Computed values

HfS2(0001) covered by MgTi2O5(001)
functional: r2SCAN+rVV10
work of separation (WoS): 0.30 J/m²
shortest interatomic distance across the interface: 2.91 Å
dipole potential step across the interface: -0.09 eV

Be2(BO3)(OH)·H2O (P1), at 300 K
functional: r2SCAN+rVV10
a-axis lattice thermal conductivity: 12 W/mK
lattice thermal conductivity along the b axis: 11 W/mK
c-axis lattice thermal conductivity: 5.8 W/mK

NbSiSb (P4/nmm), electrons
functional: r2SCAN+SOC
remark: The undoped crystal's own electrons and holes change the coefficient by 10 μV/K or more up to 10²¹ per cm³ at 300 K, up to 10²¹ at 600 K and up to 10²¹ at 900 K, and the second set's often at heavier doping and lower temperature too. Those values hang on the overlap, and on giving electrons and holes the same relaxation time. HSE06 gives these bands no gap
Seebeck coefficient at 600 K and a carrier concentration of 1e+18 cm⁻³: -9 μV K⁻¹
Seebeck coefficient at 600 K and a carrier concentration of 1e+19 cm⁻³: -9 μV K⁻¹
Seebeck coefficient at 600 K and a carrier concentration of 1e+20 cm⁻³: -10 μV K⁻¹
Seebeck coefficient at 600 K and a carrier concentration of 1e+21 cm⁻³: -10 μV K⁻¹

ordered KBr0.2Cl0.8 (R-3m)
functional: r2SCAN+rVV10
volume: 31.2 A^3/atom

CaAl2SiO6 (C2)
functional: r2SCAN meta-GGA
number of electrons in occupied 3p states per Al atom: 0.7
centroid of the occupied Al 3p PDOS (E_VBM = 0): -3.91 eV
number of electrons in occupied 3p states per Si atom: 0.9
centroid of the occupied Si 3p PDOS (E_VBM = 0): -4.78 eV
number of electrons in occupied 2p states per O atom: 5.2
centroid of the occupied O 2p PDOS (E_VBM = 0): -2.78 eV

Li4InAsO6 (C2), self-localized hole
functional: r2SCAN meta-GGA
self-trapping energy: 0.71 eV
level position above the VBM: 2.21 eV
lattice distortion energy: 1.50 eV

ordered Hf0.5Zr0.5Ni2 (F-43m)
functional: r2SCAN meta-GGA
calculated band gap with SOC: 0.00 eV

MnCoGe (P3m1)
functional: r2SCAN meta-GGA
remark: metallic, and in good metals electrons carry most of the heat
electronic contribution to the thermal conductivity (WF law, PBEsol, 300 K): 15 W/mK
Pugh ratio (K/G): 2.18
vl: 5.12 km/s
speed of sound (transverse waves): 2.73 km/s
Debye velocity: 3.05 km/s
characteristic Debye temperature Θ: 388 K
minimum lattice thermal conductivity κ_min: 1.1 W/mK

CaY4Sb4Te (I4/m), H_i defect
functional: r2SCAN meta-GGA
change in total magnetization of the cell upon insertion of one H atom: 0.00 Bohr magnetons

RbLi2BiBr3Cl3 (P1)
functional: HSE06 hybrid DFT
calculated bandgap energy: 4.47 eV

Al4SiC4 (P63mc)
functional: r2SCAN meta-GGA
volume: 11.2 A^3/atom
measured: volume 11.20 Å³/atom (298 K, diffraction)

Pt2AgCu3 (P4/mmm)
functional: PBEsol+SOC
density of states N(E) averaged over approximately EF ± 0.2 eV: 0.537 states/eV per atom

In2SnO4 (Ama2)
functional: r2SCAN meta-GGA
density ρ: 5.29 g/cm3
energy relative to the most stable decomposition products: 248 meV/atom
cohesive energy (E_coh): 4.25 eV atom⁻¹

FeNi2Zn (Cmmm)
functional: r2SCAN meta-GGA
electric field gradient (EFG) Vzz at zinc nuclei: 1.98 ×10²¹ V/m²
ηQ(Zn): 0.07
magnitude of e²qQ/h at the Zn site: 5.86 MHz
highest zero-field quadrupole resonance frequency of the Zn nuclei: 1.75 MHz

bixbyite In2O3 (Ia-3), Sn on In's site next to a vacancy of In
functional: r2SCAN meta-GGA
metastable charge-state transition level (0/-) referenced to the VBM: 1.05 eV
metastable charge-state transition level (-/2-) referenced to the VBM: 1.00 eV

ordered Zr0.5Ti0.5ZnCuIn (P-4m2)
functional: SevenNet-0 (machine-learned potential)
remark: doubtful: it relaxed to a cell whose proportions differ from the given one's by over 8%
lowest ω_opt(Γ) (< 0 if imaginary): -26.30 cm⁻¹